Computed values

Formula & Space group & Case & measured & Method & Remark & Result \\
\hline
Pd3Au2Sn8 & Cmmm, no. 65 & - & - & r2SCAN meta-GGA & - & interband ε2 (3 eV) 13; interband ε2 (5 eV) 5.2 \\
Ca5Sn2As6 & Pbam, no. 55 & - & - & r2SCAN+rVV10 & - & band centre from the valence band top (filled shells, As 4p) -2.17 eV \\
Ir3Fe/a-ZrO2 interface & - & - & - & r2SCAN meta-GGA & a learned potential made the glass & work function of the parted electrode 4.992 eV; unrelaxed work of separation 2.107 J/m² \\
ottemannite Sn2S3 & Pnma, no. 62 & - & volume = 23.28 Å³/atom (diffraction) & RPBE & it relaxed far from the starting structure & volume 37 Å³ per atom \\
C8H6F3IO6S & P-1, no. 2 & - & - & HSE06 hybrid DFT & - & computed band gap 4.3 eV \\
CuMg2(PO4)2 & P-1, no. 2 & - & - & r2SCAN shifted to the HSE06 gap & - & refractive index at long wavelengths 1.65; electronic permittivity 2.71; refractive index at 589 nm 1.66; birefringence at long wavelengths 0.101; birefringence at 589 nm 0.116; Abbe number 49 \\
Zr2Nb4Ga3C3 & C2/c & - & - & r2SCAN meta-GGA & - & plasma frequency 2.65 eV; rms Fermi velocity 3.56 ×10⁵ m/s; resistivity times mean free path 27.9 ×10⁻¹⁶ Ω m²; lowest plasma frequency 1.78 eV; highest plasma frequency 3.09 eV; resistivity times mean free path along best axis 21.6 ×10⁻¹⁶ Ω m² \\
HgCd7Te8 & F-43m, no. 216 & Cd interstitial, Δμ at the growth limit of lowest defect ΔHf & - & r2SCAN+rVV10 with HSE06 band edges & further charges may be stable & formation energy with Fermi level in mid gap 1.18 eV \\
CsKCuBr4 & P2_1/m, no. 11 & - & - & r2SCAN+U+rVV10 & - & volume 33 Å³ per atom \\
trigonal GaPO4 (10-10) covered by fcc Pd (111), fit 2 & - & - & - & r2SCAN+rVV10 with HSE06 band edges & this method failed a lab check: a barrier's change between two metals on one substrate & electron barrier 1.97 eV; hole barrier 4.74 eV \\
Tl2Ba2Ca3Cu4O12 (Tl-2234) & - & - & - & r2SCAN+U & - & field gradient Vzz (Tl) -73.2 ×10²¹ V/m²; field gradient's asymmetry (Tl) 0.00; field gradient Vzz (Ba) -0.97 ×10²¹ V/m²; field gradient's asymmetry (Ba) 0.00; quadrupole coupling size (Ba) 5.54 MHz; highest NQR line (Ba) 2.77 MHz \\
Zr3N & Cmme, no. 67 & - & - & r2SCAN meta-GGA & - & field gradient Vzz (N) 0.14 ×10²¹ V/m²; field gradient's asymmetry (N) 0.44; quadrupole coupling size (N) 0.069 MHz; highest NQR line (N) 0.059 MHz \\
MoAlSi & I4mm & - & - & r2SCAN meta-GGA & - & volume 14 Å³ per atom \\
Ba5Sb4Te3 & P-3m1, no. 164 & - & - & r2SCAN+rVV10 & - & density 5.41 g/cm³; energy above competing phases 58 meV/atom; cohesive energy 3.94 eV/atom; states at Fermi level 0.11 per eV per atom \\
MgGeBi2 & P-3m1, no. 164 & - & - & r2SCAN+rVV10 & - & formation energy 0.1 eV per atom \\
TaOsIr & Cmcm & - & - & r2SCAN meta-GGA & - & shear modulus 134 GPa; Young's modulus 353 GPa \\
C6H12K2MnN8O16 & P-1 & - & - & r2SCAN+U+rVV10 & - & elastic constant (C45) -1.4 GPa; elastic constant (C46) -4.5 GPa; elastic constant (C56) -0.3 GPa \\
InSiTe3 & C2/m, no. 12 & - & - & r2SCAN + spin-orbit coupling & The undoped crystal's own electrons and holes change the coefficient by 10 μV/K or more up to 10¹⁸ per cm³ at 600 K and up to 10¹⁹ at 900 K, and the second set's often at heavier doping and lower temperature too. Those values, of which some even have their sign reversed, hang on the gap, and on giving electrons and holes the same relaxation time. r2SCAN usually makes a gap too narrow. HSE06 gives these bands a gap of 0.91 eV & undoped Seebeck coefficient (600 K) -23 μV/K; undoped Seebeck coefficient (900 K) -92 μV/K \\
βI-Li2CoSiO4 & - & - & - & r2SCAN+U & - & volume 10 Å³ per atom \\
Sc2Pt3CuSi4 & P-4m2, no. 115 & - & - & r2SCAN meta-GGA & - & bulk modulus 161 GPa \\
galena (PbS) & Fm-3m & Cl on S's site & - & r2SCAN+rVV10 with HSE06 band edges & further charges may be stable & transition level above valence band (+1/0) 0.80 eV; transition level below conduction band (+1/0) 0.00 eV \\
ScRu2Si2 & I4/mmm, no. 139 & - & - & r2SCAN meta-GGA & - & elastic constant (C11) 286 GPa; elastic constant (C12) 140 GPa; elastic constant (C13) 118 GPa; elastic constant (C33) 258 GPa; elastic constant (C44) 52.5 GPa; elastic constant (C66) 121 GPa \\
Bi3SbSe2Te4 & Pm, no. 6 & -2% (010) biaxial strain & - & evGW0@r2SCAN & - & computed smallest direct gap 0.329 eV \\
Au7Ge & Fm-3m, no. 225 & - & - & r2SCAN meta-GGA & - & volume 18 Å³ per atom \\